Computed values

orthorhombic Sc2InY2N5 (010) surface [Immm], thickness t = 4.7 Å by PBEsol => surface ionization energy 3.62 eV
rutile HfO2 [P42/mnm], (001) surface, 8.0 Å film by PBEsol => surface ionization energy 5.25 eV
orthorhombic CsZn2AlS4 (100) surface [Ima2] by r2SCAN+rVV10 => surface ionization energy 4.04 eV
Na2PtC2 [P-3m1], (11-20) surface, 6.8 Å film by PBE => surface ionization energy 3.66 eV
tetragonal Cs2HgO2 (110) surface [I4/mmm], thickness t = 6.4 Å by PBE => surface ionization energy 3.47 eV
HfSeTe, sheet, +3% biaxial strain in its plane by PBEsol (remark: doubtful) => ionization potential 4.80 eV
orthorhombic AlB2N3 (100) surface [Imm2], thickness t = 6.8 Å by LDA => surface ionization energy 5.83 eV
fergusonite YNbO4 (010) surface, thickness t = 16.4 Å by r2SCAN+D3(BJ)-ATM => surface ionization energy 7.41 eV
BiSb3Se6, neutral bismuth-on-antimony antisite defect (Bi_Sb) (site 1 of 3) in a sheet, 20-atom simulation cell by PBE => ionization potential 5.47 eV
Ba2CuO2Cl [R-3m], (10-14) surface by r2SCAN+rVV10 => surface ionization energy 3.46 eV
PdPtCl4, free-standing 2D crystal by PBEsol (remark: doubtful) => ionization potential 6.32 eV
trigonal Al3PAs2 (11-20) surface [P3m1], thickness t = 6.0 Å by PBE+D3(BJ) => surface ionization energy 5.41 eV
schiavinatoite (BNbO4), (110) surface plane, thickness t = 6.7 Å by PBE => surface ionization energy 7.84 eV
MoS2, sheet by TPSS => ionization potential 5.97 eV
3R-GaSe, free-standing 2D crystal, 2-layer by r2SCAN+rVV10 => surface ionization energy 5.74 eV [lab value: GaSe (P-6m2): surface ionisation energy 5.4 eV (ultraviolet photoemission in ultrahigh vacuum)]
SnSb2Te4 [R-3m], sheet, 1 layer by r2SCAN+rVV10 => surface ionization energy 4.95 eV